Calculated properties

Crystal; Symmetry; System; Functional; Volume [Å³/atom]; experiment
CdPbAsP; P-4; superlattice with 2/2 periodicity; SG4; 27.8; -
Zr-Ta-Hf compound ZrTaHf2; Fm-3m; -; LDA; 19.6; -
C10H11BrN3O3Re; P-1; -; r²SCAN+rVV10; 11.1; -
CdMg4SeTe4; Imm2; -; r²SCANh; 32.4; -
gold tantalum bromide AuTaBr6; R-3; at p = 2 GPa; HSE06; 27.4; -
scandium silicide Sc2Si3; Immm; -; PBEsol; 16.6; -
scandium americium oxide ScAm6O12; R-3; -; r2SCAN; 14.3; -
InGa7Te3Se5; P3m1; -1.5% biaxial strain in the (0001) plane; r²SCAN+D3(BJ); 26.6; -
Sc-Cu-Zn compound Sc3Cu2Zn3; P-62m; -; PET-OMAD-S (machine-learned potential); 16.7; -
V-Ir compound V7Ir6; R-3m; -; r2SCAN; 14.5; -
ordered In0.5Ga0.5N; R3m; -; r2SCAN; 13.5; -
BaBi2O4; C2/m; -; r2SCAN; 21.5; -
Sc-Zr-In compound Sc2ZrIn; P4/mmm; biaxially strained by +1% in the (001) plane; LDA; 21.5; -
barium americium titanium oxide Ba2AmTiO6; Fm-3m; -; r2SCAN; 14.7; -
barium lutetium oxide Ba3Lu4O9; R32; -; r2SCAN; 16.2; Ba3Lu4O9 (R3): volume 16.24 Å³/atom (diffraction)
MoWSeS3; Cm; -; rVV10; 19.3; -
lithium titanium carbide LiTi2C; R3m; -; r2SCAN; 15.3; -
Ba-Rh-Ir-Sn compound Ba2RhIrSn4; Amm2; -; r2SCAN; 26.8; -
zinc nitride ZnN6; C2; -; PBEsol; 14.0; -
AlSi3AsSe6; R3m; -; r²SCAN+rVV10; 27.1; -
In2Ga2P3Sb; Cm; -; r2SCAN; 25.1; -
copper strontium tin selenide (SrCu2SnSe4); Ama2; -; r2SCAN; 25.1; -
NiGe14Si17; Pm; -; r2SCAN; 20.9; -
yttrium telluride YTe2; Immm; -; r²SCAN+rVV10; 30.4; -